Calculated properties

With DFT (PBEsol), we obtain for Rb2NaAlF6 (space group P-3m1) a formation energy of -3.13 eV atom⁻¹. Calculations on RhLuO3 perovskite with r2SCAN meta-GGA yield a formation energy of -2.40 eV atom⁻¹. In experiments on RhLuO3 (Pnma), the formation enthalpy is -1180 kJ/mol (at 298 K, by a solid-electrolyte electrochemical cell).